DFT results

We ran r2SCAN+U on trigonal LiLa₂Fe₂Po₂O₁₂ (space group P3) and found that its total magnetic moment per atom is 0.47 μB/atom. We ran r2SCAN+rVV10 on rhombohedral K₃Dy₃PaS₈ (space group R3̄m) (remark: 4f levels left out) and found that its energy above hull (E_hull) is 21 meV atom⁻¹, its volumetric mass density is 4.43 g/cc, its total magnetization excluding 4f moments is 0.00 μB per formula unit and its ΔEf with SOC is -2.119 eV atom⁻¹. We ran r2SCAN shifted to the HSE06 gap on rhombohedral BiAlO₃ (space group R3̄c) and found that its RI at 589 nm (polarization ⊥ c) is 2.54 and its refractive index nc at 589 nm is 2.58. We ran r2SCAN+rVV10 on CuHg2AlSe4 (space group I-4) and found that its ab-plane effective electron mass is 0.041 m_e and its electron effective mass along c is 0.052 m_e. We ran HSE06 on orthorhombic Rb₃I₂Br (space group Immm) and found that its theoretical E_gap is 4.92 eV. We ran r2SCAN+rVV10 on orthorhombic SrAg₂TeSe₄ (space group Imma) and found that its band center ε_4p − EF of occupied Se states is -2.67 eV. We ran r2SCAN on rhombohedral MnCo₄Al₅ (space group R3̄m) and found that its modulus of rigidity (G) is 101 GPa and its Young's modulus E is 249 GPa. We ran HSE06 on cubic CsK₃AuCl₃ (space group Pm3̄m) and found that its theoretical E_gap is 4.29 eV. We ran r2SCAN on tetragonal AcFeCoSi₂ (space group I4̄m2) and found that its unsigned on-site spin magnetic moment (Fe, w/ SOC) is 1.93 μB and its unsigned on-site spin magnetic moment (Co, w/ SOC) is 1.03 μB. When orthorhombic YThCo₁₀ (space group Cmmm) (spin-unpolarized) is calculated with r2SCAN, the volumetric mass density is 9.64 g/cc, the atomization energy per atom is 4.55 eV atom⁻¹ and the D(EF) is 1.695 per eV per atom. Measurements on undoped AgGaS2 (I-42d) find a band gap of 2.7 eV (77 K, photoluminescence excitation). When a phosphorus atom occupying a silver lattice site (PAg) in tetragonal silver gallium sulfide (substituted fraction x = 1/10) is calculated with HSE06, the theoretical largest eigenvalue gap in the neighborhood of the Fermi level is 1.522 eV and the theoretical gap between the highest occupied and lowest unoccupied levels is 1.522 eV. We ran r2SCAN on GdTa3O9 (space group C2/m) (at 300 K) and found that its a-axis phonon thermal conductivity κph is 4.2 W/mK, its κph ∥ b is 5.2 W/mK and its phonon thermal conductivity parallel to c is 4.3 W/mK. We ran r2SCAN+rVV10 with HSE06 band edges on I-42m Cu2ZnGeSe4(101) on P-3m1 La2O3(0001) and found that its valence band discontinuity ΔEv (positive if higher in Cu₂ZnGeSe₄) is 2.10 eV and its conduction band discontinuity ΔEc (positive if higher in Cu₂ZnGeSe₄) is -2.38 eV. We ran r2SCAN on monoclinic K₃EuF₇ (space group Cm) and found that its electron effective mass for density of states calculations is 11 m_e, its electron effective density of states (Nc) at 300 K is 8.8e+20 cm⁻³, its energy offset of the next same-spin conduction band is 0.24 eV, its spin splitting between the conduction band edges is 3.79 eV, its hole effective mass is 19 m_e and its valence band DOS mass is 13 m_e. We ran r2SCAN on monoclinic CeVO₄Cl (space group C2/m) (for T = 600 K) and found that its intragrain lattice thermal conductivity along a for a grain size of 100 nm is 1.6 W/mK, its b-axis lattice thermal conductivity of a single 100 nm grain is 1.2 W/mK and its lattice thermal conductivity along the c axis within a single 100 nm grain is 1.8 W/mK. We ran r2SCAN on tetragonal Ta₄SiSb₂ (space group I4/mcm) and found that its Vzz at the Ta nucleus is 12.6 ×10²¹ V/m², its Ta-site field-gradient asymmetry parameter is 0.69, its Ta quadrupolar coupling magnitude is 965 MHz, its highest ν_NQR(Ta) is 196 MHz, its Vzz at the Si nucleus is 2.69 ×10²¹ V/m² and its Si-site field-gradient asymmetry parameter is 0.00.